Benchmark for BaUO4 (Pbcm)

Formation energy: experiment: -1988 kJ/mol, or -3.434 eV/atom (formation enthalpy); -1997.1 kJ/mol, or -3.4498 eV/atom (formation enthalpy); -1994 kJ/mol, or -3.444 eV/atom (formation enthalpy, compiled experimental value) | calculated: SCAN+rVV10 -3.515 eV/atom; r2SCAN+rVV10 -3.479 eV/atom; SevenNet-0 (machine-learned potential) -3.273 eV/atom; r2SCANh -3.501 eV/atom; HSE06 -3.387 eV/atom; r2SCAN+U -3.41 eV/atom; PBEsol -3.225 eV/atom; r²SCAN -3.445 eV/atom
Density: experiment: 7.56 g/cm³ (orthorhombic, 298 K) | calculated: r2SCAN+rVV10 7.6 g/cm³; r2SCAN+U 7.49 g/cm³; r2SCANh 7.55 g/cm³; r²SCAN 7.49 g/cm³